{"formula": "Hf2W7", "sg": "P-3m1, trigonal", "case": "-3% biaxial strain in the (0001) plane", "xc": "r2SCAN", "cell volume per atom [Å³/atom]": 16}
{"formula": "Zr6CoZn5", "sg": "Immm, orthorhombic", "xc": "r2SCAN", "cell volume per atom [Å³/atom]": 18}
{"formula": "CoSi2", "sg": "Cmce", "xc": "r2SCAN", "cell volume per atom [Å³/atom]": 12, "measured": "CoSi2 (Fm-3m): volume 12.87 Å³/atom (diffraction)"}
{"formula": "Hf2SnSTe5", "sg": "Cm", "xc": "r²SCAN+D3(BJ)", "cell volume per atom [Å³/atom]": 31}
{"formula": "Nb0.25Sc0.75B2", "sg": "P6/mmm, hexagonal", "case": "statistically disordered mixed crystal", "xc": "r2SCAN", "cell volume per atom [Å³/atom]": 10}
{"formula": "HfRuNiSi2", "sg": "I-4m2, tetragonal", "xc": "PBEsol", "cell volume per atom [Å³/atom]": 14}
{"formula": "Mg2GeSiN4", "sg": "I-4, tetragonal", "xc": "optB88-vdW", "cell volume per atom [Å³/atom]": 12}
{"formula": "MgMnScS4", "sg": "C2/c, monoclinic", "xc": "r2SCAN", "cell volume per atom [Å³/atom]": 21}
{"formula": "Pb6STe5", "sg": "C2/m, monoclinic", "case": "+1% biaxial strain in the (010) plane", "xc": "PET-OMat-S (machine-learned potential)", "cell volume per atom [Å³/atom]": 34}
{"formula": "WO2", "sg": "P63/mmc", "xc": "r²SCAN+rVV10", "cell volume per atom [Å³/atom]": 11, "measured": "WO2 (P21/c): volume 11.09 Å³/atom (diffraction)"}
{"formula": "Rb2ThAu6", "sg": "P1, triclinic", "case": "no spin", "xc": "r²SCAN+rVV10", "cell volume per atom [Å³/atom]": 25}
{"formula": "LaCu2", "sg": "P6/mmm, hexagonal", "xc": "r2SCAN", "cell volume per atom [Å³/atom]": 21, "measured": "volume 20.76 Å³/atom (diffraction)"}
{"formula": "V4TiC5", "sg": "R-3m, rhombohedral", "case": "at 3 GPa", "xc": "r2SCAN", "cell volume per atom [Å³/atom]": 9}
{"formula": "ordered Ga0.2Al0.8P", "sg": "I-4, tetragonal", "xc": "GFN1-xTB (tight binding)", "cell volume per atom [Å³/atom]": 22}
{"formula": "Rb2LiInF6", "sg": "Fm-3m, cubic", "xc": "LDA", "cell volume per atom [Å³/atom]": 14}
{"formula": "Ni3PaO6", "sg": "R3, rhombohedral", "xc": "r²SCAN+U", "cell volume per atom [Å³/atom]": 11}